According to r2SCAN meta-GGA, Cu<sub>3</sub>Pt in #221 (at 300 K) (remark: metallic, and in good metals electrons carry most of the heat; the lattice part leaves out scattering by electrons, so may be too high) has an electronic contribution to the thermal conductivity at 300 K (Wiedemann–Franz law) of 230 W m-1 K-1, a phonon thermal conductivity of 5.7 W m-1 K-1, a phonon thermal conductivity of the isotopically pure crystal of 5.8 W m-1 K-1, a κ<sub>lat</sub> (grain size 100 nm) of 4.3 W m-1 K-1, a thermal diffusivity of the lattice of 1.8 mm²/s, an isochoric heat capacity per unit volume of 3.15 MJ/(m³ K) and a specific-heat-weighted anharmonic phonon linewidth in percent of frequency of 2.1. At the r²SCAN+rVV10 level, Ni(001) on CdF2(111) (fluorite structure) (remark: this method failed a lab check: a work of adhesion's change between two substrates) shows a work of separation of 1.05 J m⁻², a work of adhesion (lesser of the work of separation and twice the metal surface energy) of 1.05 J m⁻² and a contact angle of 130 °. At the r²SCAN+U level, BaCoO<sub>5</sub>Sr<sub>2</sub> in #140 (at 300 K) shows a phonon thermal conductivity in the a direction inside one 100 nm grain of 1.7 W m-1 K-1, a b-axis lattice thermal conductivity of a single 100 nm grain of 1.7 W m-1 K-1 and an intragranular κ<sub>lat</sub> along the c axis (grain size 100 nm) of 1.8 W m-1 K-1. According to r²SCAN+D3(BJ)+SOC, CaCu<sub>2</sub>Ga<sub>2</sub>Sr in #164 has a DOS near E<sub>F</sub> (about ±0.2 eV) of 0.647 states/eV per atom. According to r2SCAN meta-GGA, Ge<sub>4</sub>Sn in #160 (+0.8% uniaxial strain along [0001]) has a lowest zone-centre optic mode frequency (negative when imaginary) of 39.93 cm-1. At the r2SCAN meta-GGA level, a Co-for-Cu substitution in CuS<sub>3</sub>SnY in #40 (1 in 6) shows an a-axis lattice constant of 10.28 angstrom, a lattice parameter b of 12.86 angstrom, a lattice constant c of 4.014 angstrom, a mean dopant–neighbour distance over the 4 closest atoms of 2.368 angstrom and a relative variation of the volume per atom of 0.189 %. According to HSE06 hybrid DFT, Mo<sub>2</sub>O<sub>13</sub>P<sub>3</sub> in #15 has a largest sphere-integrated Mo moment magnitude of 0.23 Bohr magnetons. According to HSE06 hybrid DFT, a Si-for-Al substitution in AlAs (remark: at or just beyond a band edge in HSE06) has a (+/−) thermodynamic transition level above the valence band edge of 2.14 eV and a (+/−) thermodynamic transition level below the conduction band edge of -0.05 eV. At the r2SCAN meta-GGA level, Ga<sub>2</sub>GeLa<sub>8</sub> in #12 shows a La-5d N(E<sub>F</sub>) per eV per La atom of 0.97, a La-4f N(E<sub>F</sub>) per eV per La atom of 0.10, a Ga-4s N(E<sub>F</sub>) per eV per Ga atom of 0.022, a Ga-4p N(E<sub>F</sub>) per eV per Ga atom of 0.25, a Ge-4s N(E<sub>F</sub>) per eV per Ge atom of 0.023 and a Ge-4p N(E<sub>F</sub>) per eV per Ge atom of 0.23. According to PET-OMat-S (machine-learned potential), NZr<sub>2</sub> in #141 (+4.5% biaxial strain in the (001) plane) (remark: without LO-TO splitting) has a highest Γ-point phonon frequency of 541 cm-1. According to r²SCAN+U+rVV10, Br<sub>5</sub>FeH<sub>2</sub> in #11 has an average net Bader charge per Fe atom of 1.40 e, an average net Bader charge per H atom of 0.17 e and an average net Bader charge per Br atom of -0.35 e. At the HSE06 hybrid DFT level, positive charge carriers (holes) in CuPrSn in #194 shows a S at carrier concentration 1e+18 cm⁻³ and T = 900 K of -21 μV K⁻¹, a S at carrier concentration 1e+19 cm⁻³ and T = 900 K of -21 μV K⁻¹, a S at carrier concentration 1e+20 cm⁻³ and T = 900 K of -21 μV K⁻¹ and a S at carrier concentration 1e+21 cm⁻³ and T = 900 K of -13 μV K⁻¹. At the HSE06+D3 level, F<sub>2</sub>S<sub>3</sub>SnSr<sub>2</sub> in #62 shows a cell volume per atom of 20.1 A^3/atom. When it is measured, the volume is 20.79 Å³/atom (diffraction). According to MVS, Au<sub>2</sub>Cu<sub>3</sub>Pd<sub>3</sub> in #65 (+2% biaxial strain in the (001) plane, other dimensions held) has a DOS near E<sub>F</sub> (about ±0.2 eV) of 0.375 states/eV per atom. According to r2SCAN meta-GGA, AgMg<sub>5</sub>Pd<sub>3</sub> in #193 has a ħω_p of 6.41 eV, a root-mean-square Fermi velocity of 8.98 ×10⁵ m/s, a resistivity–mean free path product (ρλ) of 11.3 ×10⁻¹⁶ Ω m², a min. plasma freq. of 6.11 eV, a maximum Drude plasma frequency of 6.56 eV and a best-axis ρλ of 11.1 ×10⁻¹⁶ Ω m². At the r²SCAN+rVV10 shifted to the HSE06 gap level, Br<sub>5</sub>Ca<sub>2</sub>Fr<sub>3</sub>I<sub>2</sub> in #139 shows a lowest photon energy with direct absorption coefficient α<sub>dir</sub> ≥ 1 μm⁻¹ of 5.17 eV, a computed absorption onset relative to the band gap of 0.08 eV, a lowest photon energy with direct absorption coefficient α<sub>dir</sub> ≥ 10 μm⁻¹ of 5.70 eV, a linear absorption coefficient (direct transitions, 589 nm) of 0.00 per μm and an ideal PCE at 0.5 μm absorber thickness (direct transitions only) of 0.0 %.